Calculated properties

[MACE-MPA-0 (machine-learned potential)] Ti4ZrN4 (No. 87), (001) plane strained biaxially by -4.5%, remaining dimensions unchanged (remark: without LO-TO splitting): top optical phonon = 689 cm-1
[r²SCAN on a learned potential's paths] delafossite CuInO2 (R-3m), Cu migration by the interstitial mechanism, charge: 1, path: the easiest: migration barrier = 0.13 eV
[r2SCAN] Li2BeSiTe4 (I-4), at 4 GPa: volume = 25 Å³/atom
[r2SCAN] MgCrNi6 (No. 123): field gradient Vzz (Mg) = 0.12 ×10²¹ V/m², field gradient's asymmetry (Mg) = 0.00, quadrupole coupling size (Mg) = 0.576 MHz, highest NQR line (Mg) = 0.173 MHz, field gradient Vzz (Cr) = 0.34 ×10²¹ V/m², field gradient's asymmetry (Cr) = 0.00
[r2SCAN] LaRhIrGa2 (No. 129): states at the Fermi level = 0.44 per eV per atom
[r2SCAN] Mn2Au5 (C2/m): energy of formation = -0.3 eV/atom
[r²SCAN+rVV10] BaAg3S3 (No. 176): reflectance (450 nm) = 15 %, reflectance (550 nm) = 11 %, reflectance (633 nm) = 7 %, reflectance (650 nm) = 7 %
[r²SCAN+rVV10 shifted to the HSE06 gap] SeS2 (No. 1): refractive index at 589 nm (at 18° from a) = 2.58, refractive index at 589 nm (at 45° from b) = 2.85, refractive index at 589 nm (at 16° from c) = 3.49
[r2SCAN] CaFe3Ge2 (No. 194): states at the Fermi level = 0.61 per eV per atom
[r²SCAN shifted to the HSE06 gap] Ba3CrN4 (Pnma): calculated onset above band gap = 0.18 eV, onset of direct absorption at 10 per μm = 3.13 eV, direct absorption at 589 nm = 0.00 per μm, efficiency of an ideal solar cell 0.5 μm thick by direct absorption = 6.3 %
[r2SCAN] Na3TaF8 (No. 15): electron mass (at 15° from the normal to the bc plane) = 12 m_e, electron mass (along b) = 13 m_e, electron mass (at 15° from c) = 37 m_e
[r2SCAN] Y2PdSi3(1 1 1) surface (No. 69), top layer 2 Si, then 2 Y: outer atoms move out from slab middle (Si) = -0.13 Å
[r²SCAN+rVV10 with HSE06 band edges] AgCd2InS4 (No. 121), N-for-S substitution, in the growth limit that most favours this defect: formation energy with Fermi level at valence band top (charge +3) = 5.09 eV, formation energy with Fermi level at valence band top (charge +2) = 4.67 eV, formation energy with Fermi level at valence band top (charge +1) = 4.95 eV, formation energy with Fermi level at valence band top (charge 0) = 4.16 eV, formation energy with Fermi level at valence band top (charge -1) = 4.84 eV
[WC] chalcostibite CuSbS2 (No. 62): volume = 20 Å³/atom; vs observed: volume = 20.70 Å³/atom (diffraction)
[r2SCAN] BaSnGeO5(1 0 0) surface (No. 15), top layer O, then O and BaSnGeO: outer atoms move out from slab middle (O) = -0.19 Å
[r2SCAN] ErBiO4 (No. 15): hole mass (at 14° from the normal to the ab plane) = 2.6 m_e, hole mass (at 14° from a) = 3.4 m_e, hole mass (along b) = 5.1 m_e
[CCSD(T) embedded in RPA+] ordered ferroelectric HfZrO4, B_i diffusion, q = +3 (remark: this method missed its lab check): migration barrier (along [1 0 0]) = 0.77 eV
[r²SCAN with spin–orbit coupling] ε-InSe (No. 187): valence spin splitting = 0.00 meV, conduction spin splitting = 0.00 meV
[PBE0] tetragonal Na3SbS4: energy of formation = -0.9 eV/atom
[r²SCAN with spin–orbit coupling] NiAs-type MnSe: magnetic anisotropy constant = -0.91 MJ/m³, magnetic anisotropy energy = -0.22 meV per magnetic atom
[r²SCAN+U+rVV10] CsKMoBr6 (No. 149): energy above hull = 123 meV/atom, density = 3.41 g/cm³
[r2SCAN] Ca2Rh5SnSi2 (No. 127): electrons per atom (filled shells, Rh 4d) = 8.6, band centre from the Fermi level (filled shells, Rh 4d) = -2.68 eV, electrons per atom (filled shells, Sn 5s) = 1.4, band centre from the Fermi level (filled shells, Sn 5s) = -8.10 eV, electrons per atom (filled shells, Sn 5p) = 2.8, band centre from the Fermi level (filled shells, Sn 5p) = -3.40 eV
[HISS] AlIn3N4 (No. 215), lattice fixed to that of ScIn3N4 (remark: without LO-TO splitting): top optical phonon = 608 cm-1
[r2SCAN] Y8Se (No. 189): field gradient Vzz (Se) = -6.92 ×10²¹ V/m², field gradient's asymmetry (Se) = 0.00